With a Pourbaix diagram (r2SCAN+rVV10, with tabulated energies of ions and oxides), we obtain for LiCu2Bi8Sb in P3m1 (pH: 7) a ΔG_pbx (pH 7, 1.23 V) of 2.76 eV per atom, a fraction of non-O, non-H atoms dissolved or released as gas at pH 7 and 1.23 V of 8 % and a volume ratio of oxygen-containing solid products to the parent phase at pH 7 and 1.23 V of 1.2.
With r2SCAN+D3(BJ)+SOC, we obtain for stannite Cu₂HgGeS₄ (+2% axial strain in the [100] direction) a strain energy of 1.238 meV atom⁻¹ and a σ (uniaxial, tension positive) of 1.037 GPa.
Calculations on a neutral Ga vacancy in Co2GaAl in P4/mmm (Ga-rich) with r2SCAN (remark: ends as Co on Ga's site beside a vacancy of Co) yield a defect formation energy of 1.85 eV.
With r2SCAN + SOC, we obtain for CuSc₂NpO₈ in C2/m a hole-band spin splitting of 0.00 meV, a valence-band linear Rashba/Dresselhaus spin-splitting coefficient of 0.00 eV Å, a spin-orbit-induced spin splitting in the conduction band of 0.00 meV and a conduction-band spin-splitting coefficient α of 0.00 eV Å.
Calculations on Mg₂GeSiP₄ in I-4 with LDA yield a conduction-band effective mass of 0.36 m0.
Calculations on TiNiBe4 in F-43m with r2SCAN yield a volume per atom of 9.6 A^3/atom.
With r2SCAN+rVV10, we obtain for Ba4Fe2S4I5 in I4/m (at 600 K) a κ_ph of 0.51 W/(m K), a lattice contribution to thermal conductivity in the isotopically pure limit of 0.51 W/(m K), a lattice thermal conductivity κ_L for 100 nm grains of 0.48 W/(m K), a lattice thermal diffusivity of 0.40 mm²/s, a volumetric heat capacity at constant volume of 1.26 MJ/(m³ K) and an anharmonic phonon linewidth as a percentage of phonon frequency (weighted by heat capacity) of 5.4.
With r2SCAN + SOC, we obtain for mobile electrons in Rb₂CaH₄ in I4/mmm a Seebeck coefficient S at T = 300 K and doping concentration 1e+18 cm⁻³ of -610 μV K⁻¹, a Seebeck coefficient S at T = 300 K and doping concentration 1e+19 cm⁻³ of -412 μV K⁻¹, a Seebeck coefficient S at T = 300 K and doping concentration 1e+20 cm⁻³ of -214 μV K⁻¹ and a Seebeck coefficient S at T = 300 K and doping concentration 1e+21 cm⁻³ of -50 μV K⁻¹.
Calculations on CrTiBr₆ in C2/c with r2SCAN+U+rVV10 yield a mean atoms-in-molecules (AIM) basin volume for Cr of 10.1 Å^3, a mean atoms-in-molecules (AIM) basin volume for Ti of 10.2 Å^3 and a mean atoms-in-molecules (AIM) basin volume for Br of 33.6 Å^3.
With r2SCAN, we obtain for CoSnS in P2₁/c a conduction-band effective mass of 1.40 m0.
With r2SCAN, we obtain for Y₃MnInS₇ in P6₃ an Y RMS displacement per axis at 298 K of 0.098 Å, a Mn RMS displacement per axis at 298 K of 0.104 Å, an In RMS displacement per axis at 298 K of 0.100 Å and a S RMS displacement per axis at 298 K of 0.094 Å.
With r2SCAN+rVV10, we obtain for CaHfBi in P4/nmm an ε_2^inter(3 eV) of 15 and an ε_2^inter(5 eV) of 7.8.